fcc Ca (Fm-3m): theory against experiment

Bulk modulus
- experiment: 17.6 GPa
- experiment: 18.3 GPa (fcc)
- experiment: 17.4 GPa (isothermal, piston-cylinder compression)
- calculated, LDA: 19.18 GPa
- calculated, PBEsol: 17.99 GPa
- calculated, LAK: 19 GPa
- calculated, r²SCAN, Reuss's bound at 300 K: 17.1 GPa
- calculated, r²SCAN+D4: 19.41 GPa
- calculated, PET-OMat, Reuss's bound at 300 K, on a structure that the potential relaxed and DFT didn't: 15.8 GPa
- calculated, rev-vdW-DF2: 17.2 GPa
- calculated, PBE+D3: 17.8 GPa
- calculated, SevenNet-l3i5 (machine-learned potential): 15.27 GPa
- calculated, revTPSS: 17.3 GPa
- calculated, PBE: 17.38 GPa
- calculated, RPA, on the r²SCAN structure: 19.2 GPa
- calculated, HSE06: 17 GPa
- calculated, PBE0: 17.3 GPa

Heat capacity at 300 K
- experiment: 26.2 J/(mol K) (heat capacity, fcc, 298 K)
- experiment: 25.94 J/(mol K) (heat capacity, 300 K)
- experiment: 25.9 J/(mol K) (heat capacity, 298.15 K, evaluated compilation)
- calculated, PBEsol: 25.6 J/(K mol Ca)
- calculated, PET-OMAD-S (machine-learned potential): 24.82 J/(K mol Ca)
- calculated, r2SCAN: 25.48 J/(K mol Ca)
- calculated, LDA: 25.5 J/(K mol Ca)
- calculated, PBE: 25.69 J/(K mol Ca)

Band gap
- experiment: 0 eV (fcc, a metal, no gap)
- calculated, PBE: 0.00 eV
- calculated, r²SCAN+D3(BJ): 0.00 eV
- calculated, optB88-vdW: 0.00 eV
- calculated, vdW-DF: 0.00 eV
- calculated, HSE06: 0.00 eV
- calculated, LDA: 0.00 eV
- calculated, AM05: 0.00 eV
- calculated, PBE+D3: 0.00 eV
- calculated, revPBE+D3(BJ): 0.00 eV
- calculated, PBE+D3(BJ): 0.00 eV
- calculated, r2SCAN: 0.00 eV
- calculated, PBE+SOC: 0.00 eV
- calculated, GW (G0W0 from PBEsol): 0.00 eV
- calculated, PBEsol: 0.00 eV

Density
- experiment: 1.53 g/cm³ (fcc, 293 K)
- experiment: 1.6 g/cm³ (298 K)
- experiment: 1.55 g/cm³ (α, 300 K)
- calculated, r2SCAN: 1.54 g/cm³
- calculated, revTPSS: 1.59 g/cm³
- calculated, PBE: 1.577 g/cm³
- calculated, PBEsol: 1.639 g/cm³
- calculated, r²SCAN+rVV10: 1.56 g/cm³

Poisson's ratio
- experiment: 0.3 (polycrystal, 298 K)
- calculated, PET-MAD-S 1.6 (machine-learned potential): 0.246
- calculated, HSE06: 0.257
- calculated, rev-vdW-DF2: 0.313
- calculated, BLYP: 0.325
- calculated, MACE-MPA-0 (machine-learned potential): 0.323
- calculated, PBEsol: 0.305
- calculated, optB86b-vdW: 0.308
- calculated, r2SCAN: 0.283
- calculated, PBE0: 0.23
- calculated, LDA: 0.322
- calculated, PET-OMAD-S (machine-learned potential): 0.297
- calculated, r²SCAN0: 0.227
- calculated, revPBE+D3: 0.297
- calculated, PBE: 0.296

C44
- experiment: 16.3 GPa (inelastic neutron scattering)
- calculated, r²SCAN+rVV10: 16.5 GPa
- calculated, SevenNet-l3i5 (machine-learned potential): 10.85 GPa
- calculated, r2SCAN: 16.7 GPa
- calculated, B3LYP: 15.8 GPa
- calculated, rev-vdW-DF2: 11.5 GPa
- calculated, LDA: 12.8 GPa
- calculated, PBE: 14.53 GPa
- calculated, HSE06: 17.3 GPa
- calculated, PBEsol: 13.7 GPa
- calculated, BEEF-vdW: 14.3 GPa
- calculated, revPBE: 13.9 GPa
- calculated, AM05: 13.4 GPa
- calculated, BLYP: 8.9 GPa
- calculated, PBE0: 19 GPa

C12
- experiment: 16 GPa (single crystal)
- experiment: 18.2 GPa
- calculated, vdW-DF3-opt2: 14.9 GPa
- calculated, LAK: 16.5 GPa
- calculated, LDA: 16.85 GPa
- calculated, PBEsol: 15.58 GPa
- calculated, PBE0: 13.8 GPa
- calculated, r²SCAN+D3(BJ): 16.33 GPa
- calculated, HSE06+D3: 15.1 GPa
- calculated, r²SCANh: 14.8 GPa
- calculated, HSEsol: 14.5 GPa
- calculated, PBE+D3: 15.3 GPa
- calculated, r²SCAN+D3: 15.7 GPa
- calculated, PBE: 15.06 GPa
- calculated, r²SCAN0: 14 GPa
- calculated, HSE06: 14.2 GPa

Shear modulus
- experiment: 7.38 GPa
- experiment: 7.85 GPa (fcc (A1))
- experiment: 7.9 GPa (α (A1), 298 K)
- calculated, LAK: 10 GPa
- calculated, PBE: 8.26 GPa
- calculated, PBEsol: 8.07 GPa
- calculated, PBE0: 11.4 GPa
- calculated, HSEsol: 10 GPa
- calculated, revPBE+D3: 8.23 GPa
- calculated, PET-MAD-S 1.6 (machine-learned potential): 10.81 GPa
- calculated, MACE-MPA-0 (machine-learned potential): 6.52 GPa
- calculated, r2SCAN: 9 GPa
- calculated, OFR2: 9.73 GPa
- calculated, optB86b-vdW: 7.67 GPa
- calculated, HSE06: 9.87 GPa
- calculated, optB88-vdW: 6.85 GPa
- calculated, LDA: 7.7 GPa

Entropy at 300 K
- experiment: 41.63 J/(mol K) (standard entropy, α, 298 K)
- experiment: 41.42 J/(mol K) (standard entropy, α, 298.15 K)
- calculated, PBEsol: 42.2 J/(K mol Ca)
- calculated, r2SCAN: 42.26 J/(K mol Ca)
- calculated, PBE: 42.87 J/(K mol Ca)
- calculated, PET-OMAD-S (machine-learned potential): 41.72 J/(K mol Ca)
- calculated, LDA: 41.45 J/(K mol Ca)

Thermal expansion at 300 K
- experiment: 22.3 10⁻⁶/K (273 to 673 K)
- calculated, PBEsol: 20.11 10⁻⁶/K
- calculated, PET-OMAD-S (machine-learned potential): 20.96 10⁻⁶/K
- calculated, r2SCAN: 18.8 10⁻⁶/K
- calculated, PBE: 20.93 10⁻⁶/K
- calculated, LDA: 19.16 10⁻⁶/K